Calculated properties

According to r2SCAN+U, orthorhombic Ba₂CeCu₄O₈ (Cmmm) has an elastic shear modulus of 51 GPa and a Young modulus of 135 GPa.
At the r2SCAN+rVV10 level, monoclinic Cs₂NpSnTe₄ (P2/m) shows a formation energy of -1.0 eV per atom.
At the r2SCAN with spin–orbit coupling level, hole transport in tetragonal AgHg₂AlSe₄ (I-42m) (remark: The undoped crystal's own electrons and holes change the coefficient by 10 μV/K or more up to 10¹⁹ per cm³ at 600 K and up to 10²⁰ at 900 K, and the second set's often at heavier doping and lower temperature too. Those values, of which some even have their sign reversed, hang on the gap, and on giving electrons and holes the same relaxation time. r2SCAN usually makes a gap too narrow. HSE06 gives these bands a gap of 0.93 eV) shows a max. power factor/τ (T = 300 K) of 20 ×10¹⁰ W/(m K² s), a max. power factor/τ (T = 600 K) of 42 ×10¹⁰ W/(m K² s) and a max. power factor/τ (T = 900 K) of 55 ×10¹⁰ W/(m K² s).
At the r2SCAN with spin–orbit coupling level, holes in Mg2ScNbO6 (R3) shows a thermopower at 600 K for a doping level of 1e+18 cm⁻³ of 813 uV/K, a thermopower at 600 K for a doping level of 1e+19 cm⁻³ of 615 uV/K, a thermopower at 600 K for a doping level of 1e+20 cm⁻³ of 418 uV/K and a thermopower at 600 K for a doping level of 1e+21 cm⁻³ of 229 uV/K.
At the PET-OMat-S+D3(BJ) (machine-learned potential) level, orthorhombic sodium metaborate (Cmc2₁) (under uniaxial strain of -1.5% in the [010] direction) (remark: doubtful: it relaxed to a cell whose proportions differ from the given one's by over 8%) shows a volume of 13 Å^3/atom. Experimentally, unstrained NaBO2 (R-3c) has a volume of 11.08 Å³/atom (diffraction).
At the r2SCAN with HSE06 band edges level, Ba on the Zr site (BaZr) in Ruddlesden–Popper Ba₃Zr₂O₇ (remark: further charges may be stable) shows an E(0/2−) - E_VBM of 1.58 eV and an E_CBM - E(0/2−) of 3.11 eV.
According to DFT-r2SCAN, tetragonal Ta₁₄Ni (P4₂/mnm) has a volume of 18 Å^3/atom.
At the r2SCAN+rVV10 level, Fm-3m HgF2(110) on F-43m AlSb(110), fit 2 shows a work of separation per unit area of 2.55 J m⁻² and a shortest distance across the interface of 1.68 Å.
At the r2SCAN with HSE06 band edges level, pentatitanium trisilicide/silicon(001), with Sr segregated at the interface (remark: this method failed its lab check) shows an n-type Schottky barrier of 0.19 eV and a p-type Schottky barrier of 0.93 eV.
According to r2SCAN+rVV10, cubic Y₂MgTe₄ (Fd-3m) has a band gap pressure coefficient of -39.3 meV/GPa, a calculated V(dE_g/dV) of 1.76 eV, a calculated derivative of the smallest direct gap with respect to ln V of 1.76 eV and a bulk modulus (K) of 44.8 GPa.
At the MACE-MPA-0 (machine-learned potential) level, monoclinic CaPdSn (P2₁/c) shows a formation energy of -0.7 eV per atom.
At the DFT-r2SCAN level, rhombohedral Sr₄Zn₃ (R-3m) shows a shortest Sr–Zn distance of 3.30 Å.
At the r2SCAN+U level, Ba3MnSb2O9 (P-3m1) (at 600 K) shows a lattice heat conductivity of 2.4 W/m-K, a phonon thermal conductivity of the isotopically pure crystal of 2.4 W/m-K, a lattice thermal conductivity of a polycrystal with 100 nm grains of 2.0 W/m-K, a lattice component of thermal diffusivity of 0.84 mm²/s, a CV per unit volume of 2.81 MJ/(m³ K) and a heat-capacity-weighted anharmonic phonon linewidth as a percentage of frequency of 5.4.
According to r2SCAN+rVV10, AgTeO4 (P2/m) has an O 2p orbital occupancy per atom of 5.0 and an occupied O 2p band center relative to the valence band maximum of -3.59 eV.
At the DFT-r2SCAN level, tetragonal VNi₉Si₂ (P4/mmm) shows a bulk modulus (K) of 239 GPa.
According to DFT-r2SCAN, hexagonal Nb₄SnC₂Te (P-6m2) has a g(EF) of 0.50 per eV per atom.
According to DFT-HSE06, triclinic ScTe₅ (P-1) has a volume of 35 Å^3/atom.
At the DFT-r2SCAN level, tetragonal HfRuPtGa (I-4m2) shows a calculated electronic band gap of 0.0 eV.
At the DFT-r2SCAN level, tetragonal Pd₆GeBi (P4/mmm) shows an ε″ (interband, 3 eV) of 13 and an ε″ (interband, 5 eV) of 7.4.
According to r2SCAN+rVV10, triclinic C₂₂H₃₀N₁₂NiO₈ (P-1) has an onset of opposite-spin states below the top of the valence band of 0.56 eV and a fully spin-polarised energy range at the bottom of the conduction band of 0.02 eV.
At the GFN1-xTB (tight binding) level, SnGe12Si3 (Pm) (remark: doubtful: the gap is so narrow that the bands may be crossed or inverted) shows a calculated min. direct gap of 0.214 eV.
At the DFT-r2SCAN level, a (100)-oriented tetragonal SrIr₂Si₂ surface (P4/nmm) (8.3 Å slab) shows an electron work function of 3.7 eV.
At the SevenNet-0 (machine-learned potential) level, I substituting for Br (site 1 of 3) in K2CuBr3 (Pnma) (1 in 24) shows a ΔE_sub of 0.5 eV.
At the DFT-PBEsol level, tetragonal Ni₃H₂Se (I4/mmm) shows a calculated electronic band gap of 0.0 eV.
According to r2SCAN+rVV10, monoclinic KNiAs (C2/m) has a N_3d(EF) of Ni in states/(eV·Ni atom) of 0.75, a N_4s(EF) of As in states/(eV·As atom) of 0.018 and a N_4p(EF) of As in states/(eV·As atom) of 0.74.
At the r2SCAN with HSE06 band edges level, Cr at the In position (CrIn) in rhombohedral In₆WO₁₂ (R-3) shows a number of unpaired electrons per defect of charge +3 of 0.00, a number of unpaired electrons per defect of charge +2 of 1, a number of unpaired electrons per defect of charge +1 of 2 and a number of unpaired electrons per defect of charge 0 of 3.
According to HSE06 with spin–orbit coupling, tetragonal AgCd₂InSe₄ (I-42m) has a σaa/τ at zero doping and T = 600 K of 5.6e-05 ×10¹⁸ per Ω m s, a σaa/τ at zero doping and T = 900 K of 0.0044 ×10¹⁸ per Ω m s, an intrinsic electrical conductivity in the c direction divided by the relaxation time at 600 K of 5.9e-05 ×10¹⁸ per Ω m s and an intrinsic electrical conductivity in the c direction divided by the relaxation time at 900 K of 0.0045 ×10¹⁸ per Ω m s.
According to DFT-HSE06, orthorhombic SrCaZnSbAs (Cmc2₁) has a calculated direct gap Eg^dir of 1.34 eV, a calculated Eg^SOC of 0.83 eV and a calculated lowest direct energy gap with spin–orbit effects of 1.18 eV.
At the DFT-r2SCAN level, UNiGa (P-62m) shows a magnetization M of 0.0 μB per atom. In experiments on UNiGa (P-62m), the saturation moment per atom is 0.433 μB (single crystal, along c).
According to r2SCAN+rVV10, rhombohedral InSnTe (R-3m) has a single-axis rms displacement u_rms (In, 298 K) of 0.154 Å.
According to DFT-r2SCAN, VNi6Ga (P4/mmm) has a resistivity–mean free path product along the worst axis of 47.2 ×10⁻¹⁶ Ω m².
At the DFT-HSE06 level, SrCaAsBr (R3m) shows a calculated electronic band gap of 2.1 eV.